DFT results

PBEsol gives ordered BaZr0.5Ti0.5O3 (#225) a volume per atom of 13.6 Å³ per atom. r2SCAN+rVV10 gives CaMgBe4As4 (#164) a volume per atom of 16.6 Å³ per atom. r2SCAN+rVV10 predicts that Li2CdSe2 (P3m1) has a volume per atom of 21.0 Å³ per atom. r2SCANh predicts that tungsten sulfide selenide (#160) has a volume per atom of 20.2 Å³ per atom. r²SCAN predicts that PdHg2 (#225) has a volume per atom of 22.1 Å³ per atom. r2SCAN+rVV10 gives CaNiSi2 (#63) a volume per atom of 16.5 Å³ per atom. r2SCAN+rVV10 predicts that LaBr3(ClO2)2 (#2) has a volume per atom of 21.0 Å³ per atom. vdW-DF-cx gives Li4PdPt3H4 (#123) a volume per atom of 9.7 Å³ per atom. r²SCAN predicts that ErCl3 (P63/m) has a volume per atom of 25.4 Å³ per atom. WC gives calcium digermanide (#139) a volume per atom of 23.6 Å³ per atom. r²SCAN predicts that MgHfN2 (#166) has a volume per atom of 11.2 Å³ per atom. r²SCAN predicts that Ca2InN (Cmcm) has a volume per atom of 22.0 Å³ per atom. When Ca2InN (Cmcm) is measured, the volume is 22.16 Å³/atom (diffraction). MEAM (force field) gives CsCl-type PdCu (at 5 gigapascals) a volume per atom of 12.4 Å³ per atom. When PdCu (Pm-3m) at ambient pressure is measured, the volume is 13.34 Å³/atom (diffraction). r2SCAN+rVV10 predicts that Hf8B2As2Te5 (R-3m) has a volume per atom of 21.2 Å³ per atom. PBEsol gives AuGaO2 (R-3m) a volume per atom of 12.0 Å³ per atom. PBE predicts that Ru7B3 (#186) has a volume per atom of 11.5 Å³ per atom. In experiments on Ru7B3 (P63mc), the volume is 11.37 Å³/atom (diffraction).